Sr₂Ca₃Mg [Cmmm]
functional: DFT-r2SCAN
volume: 43 Å³ per atom

ordered Cd₀.₂₅Zn₀.₇₅S₀.₆₂₅Te₀.₃₇₅ [P3m1]
functional: DFT-r2SCAN
volume: 24 Å³ per atom

LiPuCo₂P₂ [P-3m1]
functional: DFT-r2SCAN
volume: 14 Å³ per atom

Ag₂SnAsS₄ [P1]
functional: DFT-r2SCAN
volume: 21 Å³ per atom

LaGd(PO4)2 [I-4m2]
functional: DFT-r2SCAN
volume: 13 Å³ per atom

CaMg₁₅In₈P₈N₃₂ [P1]
functional: r2SCANh
volume: 12 Å³ per atom

Sc₃ReC₄ [Immm]
functional: DFT-r2SCAN
volume: 12 Å³ per atom

rock-salt NbC [Fm-3m], -1% biaxial strain in the (110) plane
functional: DFT (LDA)
volume: 11 Å³ per atom
measured: unstrained NbC (Fm-3m): volume = 11.16 Å³/atom (diffraction)

K₅(CN₂)₃ [Im-3m]
functional: DFT-r2SCAN
volume: 18 Å³ per atom

KBH4 [P42/nmc]
functional: B3LYP
volume: 13 Å³ per atom
measured: volume = 12.01 Å³/atom (diffraction)

Ni₁₄Pt₂Si₁₆Cl [P1], no spin
functional: DFT-r2SCAN
volume: 13 Å³ per atom

Li2ZrO3 [C2/m]
functional: DFT-r2SCAN
volume: 10 Å³ per atom

YNiHgSi2 [I-4m2]
functional: HISS
volume: 17 Å³ per atom

Sr3Rh8B6 [Fmmm]
functional: DFT-r2SCAN
volume: 14 Å³ per atom
measured: volume = 13.92 Å³/atom (diffraction)

NaO2Cl [C2/c], -0.5% uniaxial strain along [001]
functional: DFT-PBEsol
volume: 15 Å³ per atom

Au₃Cu₇ [C2/m]
functional: DFT-PBEsol
volume: 13 Å³ per atom

WRuNi₂ [I-4m2]
functional: DFT-PBEsol
volume: 12 Å³ per atom

CaV₂O₆ (calcium metavanadate) [C2/m]
functional: r2SCAN0
volume: 14 Å³ per atom

CaAuSb [P6₃/mmc]
functional: DFT-r2SCAN
volume: 26 Å³ per atom
measured: volume = 23.85 Å³/atom (diffraction)

Nb₆Mn₆ZnGaSi₄ [C2/m]
functional: DFT-r2SCAN
volume: 14 Å³ per atom

C2N2O6S2 [C2/c], at 6 GPa
functional: rVV10
volume: 11 Å³ per atom

body-centered cubic metallic silver, +3.6% uniaxial strain along [001]
functional: DFT-r2SCAN
volume: 17 Å³ per atom
measured: unstrained Ag (Fm-3m): volume = 17.05 Å³/atom (293 K, diffraction)

Ni₂PtAl₅ [Imm2]
functional: SevenNet-l3i5 (machine-learned potential)
volume: 14 Å³ per atom

LaIrInGa₄ [P4/mmm]
functional: SevenNet-l3i5 (machine-learned potential)
volume: 21 Å³ per atom

LaCu2InO5 [P1]
functional: DFT-r2SCAN
volume: 14 Å³ per atom

CaTaO2N [Pmc21]
functional: r2SCAN+rVV10
volume: 12 Å³ per atom

Sn5Se6 [C2/m]
functional: r2SCAN+rVV10
volume: 27 Å³ per atom

CdIn2GeSbAs3 [Cm], -1.5% uniaxial strain along [010]
functional: DFT-PBEsol
volume: 28 Å³ per atom

La₂ScAlO₆ [R-3]
functional: DFT-r2SCAN
volume: 12 Å³ per atom

CaY2S3O [Cm]
functional: DFT-HSE06
volume: 23 Å³ per atom

TiWS₄ [P1]
functional: r2SCAN+rVV10
volume: 19 Å³ per atom

TaV2W3Mo6 [Cmmm]
functional: DFT-r2SCAN
volume: 15 Å³ per atom